Simulation summary

DFT (PBEsol) run on ZrB12 (Fm-3m) (remark: doubtful) finished: average nearest-neighbor distance = 1.758 Å, unit-cell edge length a = 7.364 Å, average distance from the Zr site to its 24 nearest neighbors = 2.735 Å [measured: a = 7.408 Å]